Simulation summary

According to r²SCAN, MgSn2O5 (Cmcm) has a calculated band gap of 2.63 eV.
According to r²SCAN, Sr2Th3Hf5N10 (strontium thorium hafnium nitride) (C2/m, No. 12) has a formation energy of -1.71 eV per atom.
According to LAK, Reuss's bound, as under hydrostatic pressure, HoPO4 (I4_1/amd, No. 141) has a bulk modulus of 149 GPa. As measured, it has a bulk modulus of 152 GPa (zircon, single crystal, 300 K, high-pressure single-crystal XRD).
According to HISS, CuCdInS3 (copper cadmium indium sulfide) (Cm, No. 8) has a calculated band gap of 1.73 eV.